Task: estimate the PBEsol+D3 result for α-quartz SiO2 (P3121, trigonal).
Answer: volume 12 Å³ per atom
In the lab, it shows a volume of 12.55 Å³/atom (diffraction).